Calculated properties

Calculations on the Rbᵢ× defect in Rb₂MgMnF₆ (P4/mmm) (30-atom cell, from the pure elements) with DFT-PBEsol (remark: not the ground state) yield a formation energy E_f of 5.1 eV.

Calculations on Er₂OS₂ (P2₁/c) with DFT (r2SCAN) yield an ωLO,max of 509 cm⁻¹.

In experiments on SiSe2 (Ibam), the formation enthalpy is -180 kJ/mol, or -0.61 eV/atom (298 K, thermochemical tables). With vdW-DF3-opt2, we obtain for orthorhombic silicon diselenide a formation energy from the elements of -0.4 eV atom⁻¹.

Calculations on Ag₉In₂Bi (P4/mmm) with DFT (r2SCAN) yield a zz component of the In electric-field-gradient tensor in its principal axis system of -1.80 ×10²¹ V/m², an asymmetry parameter η of the In EFG tensor of 0.00, an absolute value of the nuclear quadrupole coupling constant of indium of 33.6 MHz, a highest zero-field quadrupole resonance frequency of the In nuclei of 5.59 MHz, a zz component of the Bi electric-field-gradient tensor in its principal axis system of 14.2 ×10²¹ V/m² and an asymmetry parameter η of the Bi EFG tensor of 0.00.

With DFT (r2SCAN), we obtain for La₂IrGe₃ (Fmmm) a 5d orbital population per La atom (occupied states) of 2.0, a centre of gravity of the occupied La 5d states with respect to the Fermi energy of -2.49 eV, a 4f orbital population per La atom (occupied states) of 0.2, a centre of gravity of the occupied La 4f states with respect to the Fermi energy of -1.70 eV, a 5d orbital population per Ir atom (occupied states) of 8.1 and a centre of gravity of the occupied Ir 5d states with respect to the Fermi energy of -2.52 eV.

Calculations on Pᵢ migration in polar orthorhombic hafnium oxide (5+ charge state) with RPA+ on HSE06's orbitals (remark: r2SCAN's value in the smaller cell, where this and the later corrections are taken, differs from the larger cell's by 0.23 eV; this method missed its lab check) yield a migration barrier along [0 0 1] of 1.48 eV.

Calculations on LiH3As2O7 (C2/m) with hybrid DFT (HSE06) yield a computed Eg of 5.7 eV.

Calculations on the Csᵢ× defect in CsPdO₆I (P312) (27-atom cell) with DFT (r2SCAN) yield a M_tot per cell of 1 μB and a largest local spin magnetic moment μ_spin of 0.284 μB.